Computed values

r²SCAN predicts that orthorhombic LaSiP₃ (space group No. 33) has a volume of 22.1 Å³/atom.
Experimentally, TiRu (Pm-3m) has a volume of 14.47 Å³/atom (diffraction). r²SCAN predicts that B2 TiRu (NM calculation) has a volume of 14.4 Å³/atom.